AuIn3As2Te2 (P-4m2), +4.5% shear strain between [110] and [001] by PET-OMat-S (machine-learned potential) → wavenumber of the lowest-lying optical phonon at the Brillouin zone centre (negative if imaginary) 17.60 cm^-1
NaNd(SO4)2 (P-1) by DFT-r2SCAN → centre of the most intense infrared absorption band 1095 cm^-1, absolute infrared intensity of the most intense band 1869 km/mol, IR intensity summed over all modes 7514 km/mol, ωLO,max 1248 cm^-1
ZnInAlTe4 (zinc indium aluminum telluride) (I-4) by DFT (LDA) (remark: doubtful: it includes the strain energy of another functional's geometry) → formation energy -0.34 eV/atom
In2Ga2V2O11 (P321) by r²SCAN+rVV10 → D_calc 5.01 g/cc, formation energy ΔEcp relative to the most competing phases 114 meV/atom, atomization energy per atom 5.24 eV/atom
Sc2TiN (Immm) by DFT-PBEsol → formation energy -1.02 eV/atom
C14H28CoN2O12 (P-1) by r²SCAN+U+rVV10 → shear modulus 10.1 GPa, tensile modulus 26.3 GPa, lateral contraction ratio ν 0.30, D_calc 1.65 g/cc, bulk modulus 18.5 GPa, universal anisotropic index 7.4
Hf2NbCN (R3m) by PET-MAD-S 1.6 (machine-learned potential) → wavenumber of the lowest-lying optical phonon at the Brillouin zone centre (negative if imaginary) 90.79 cm^-1
C15 NbCr2 (Fd-3m) by r²SCAN+D3 → cell parameter a 6.884 Å; vs expt.: a = 6.99 Å